First-principles data

r²SCAN+rVV10 run on Ba5Sb2 (space group C2/c) finished: formation energy per atom = -0.94 eV/atom
DFT (r2SCAN) run on HgTe (space group F-43m), at 4 GPa finished: V/N = 32.7 Å3/atom [experimental value: HgTe (F-43m) at ambient pressure: volume 33.70 Å³/atom (diffraction)]